orthorhombic Ti6Mn5Au (Immm); DFT (r2SCAN); volume: 15.0 Å³ per atom
triclinic SrLaTa2O3N3 (P1); DFT (r2SCAN); volume: 13.2 Å³ per atom
tetragonal CsLiBr2 (P4/nmm); r²SCAN+rVV10; volume: 32.3 Å³ per atom
tetragonal Ca3CdS4 (P4/mmm); DFT (r2SCAN); volume: 22.4 Å³ per atom
orthorhombic Hg7O3Cl2 (Pbcm); r²SCAN+D4; volume: 22.3 Å³ per atom [measured: volume 22.02 Å³/atom (diffraction)]
CuTeBr (P21/c); r²SCAN+rVV10; volume: 26.7 Å³ per atom [measured: CuTeBr (Fddd): volume 26.53 Å³/atom (diffraction)]
rhombohedral TlBiTeSe (R3m); HSE06+D3; volume: 30.6 Å³ per atom
MgTi3N (Pm-3m); DFT (r2SCAN); volume: 14.6 Å³ per atom
orthorhombic TaNb2Sb3 (Imm2), at a pressure of 3 GPa; MACE-MPA-0 (machine-learned potential); volume: 21.1 Å³ per atom
Ti3AlC (Pm-3m); OFR2; volume: 14.3 Å³ per atom
chalcopyrite InGaSb2; r²SCAN+rVV10; volume: 31.4 Å³ per atom
orthorhombic K3F2Br (Immm), under uniaxial strain of +3% in the [100] direction; hybrid DFT (HSE06); volume: 26.3 Å³ per atom
RbTl2MnCl6 (P21/c); r²SCAN+U+rVV10; volume: 28.7 Å³ per atom
rhombohedral chrome carbide (R-3c); DFT (r2SCAN); volume: 9.8 Å³ per atom [measured: Cr3C2 (Pnma): volume 9.02 Å³/atom (diffraction)]
tetragonal calcium carbide (I4/mmm); rev-vdW-DF2; volume: 15.6 Å³ per atom [measured: CaC2 (P-1): volume 16.32 Å³/atom (diffraction)]
triclinic Cu2Te2Se (P-1); DFT (r2SCAN); volume: 24.4 Å³ per atom
cubic CaRuPdIn (F-43m); DFT (r2SCAN); volume: 18.1 Å³ per atom
rhombohedral Ca2Rh3Au (R-3m); DFT (r2SCAN); volume: 18.4 Å³ per atom
tetragonal HfNb2Au (P4/mmm); PET-OMat-S (machine-learned potential); volume: 19.0 Å³ per atom
tetragonal CuMn2InSe4 (I-42m); r²SCAN+rVV10; volume: 24.3 Å³ per atom
rhombohedral Pt3AuSb8 (R-3); DFT-PBEsol; volume: 23.0 Å³ per atom
NaN3 (R-3m); DFT (LDA); volume: 13.2 Å³ per atom
tetragonal PdInSn (P4mm), at a pressure of 4 GPa; DFT-PBEsol; volume: 19.7 Å³ per atom
monoclinic arsenic dioxide (Pc); r²SCAN+rVV10; volume: 13.9 Å³ per atom [measured: AsO2 (Pnma): volume 13.63 Å³/atom (diffraction)]